{"compound": "LiI", "space_group": "Fm-3m", "method": "SCAN", "cell volume per atom [Å3/atom]": 27.1, "measured": "volume = 27.00 Å³/atom (diffraction)"}
{"compound": "trigonal SnSSe", "space_group": "P3m1", "method": "vdW-DF-cx", "computed maximum gap around the Fermi energy [eV]": 0.351, "computed energy of the lowest unoccupied state relative to the highest occupied state [eV]": 0.351, "measured": "SnSSe (alloy, P-3m1): band gap = 1.59 eV (nanostructure, diffuse reflectance)"}
{"compound": "ThSiI", "space_group": "P-3m1", "method": "r2SCAN+rVV10", "mass per unit volume [g/cc]": 7.26, "E_hull (compound itself excluded from the hull) [meV/atom]": -59, "E_coh per atom [eV/atom]": 5.29, "density of states at the Fermi level [per eV per atom]": 0.27}
{"compound": "hexagonal LiCuSb", "space_group": "P6_3mc", "method": "r²SCAN", "mass per unit volume [g/cc]": 5.91, "E_hull (compound itself excluded from the hull) [meV/atom]": 43, "E_coh per atom [eV/atom]": 2.98, "density of states at the Fermi level [per eV per atom]": 0.55}
{"compound": "B3 zinc oxide", "method": "GGA-PBE", "mh* (harmonic average over directions) [m0]": 0.350, "measured": "ZnO (wurtzite, P63mc): hole mass = 0.59 m_e (single value)"}
{"compound": "ceria (CeO2)", "space_group": "Fm-3m", "method": "GGA-PBEsol", "remark": "doubtful", "effective mass of electrons [m0]": 3.15}
{"compound": "tetragonal MgHgSiS4", "space_group": "I-4", "method": "r2SCAN+rVV10", "mass per unit volume [g/cc]": 3.83, "E_hull (compound itself excluded from the hull) [meV/atom]": 44, "E_coh per atom [eV/atom]": 3.67}
{"compound": "GdCmO3", "space_group": "P-3m1", "method": "HSE06", "computed smallest valence-to-conduction band separation at the same k-point [eV]": 4.85}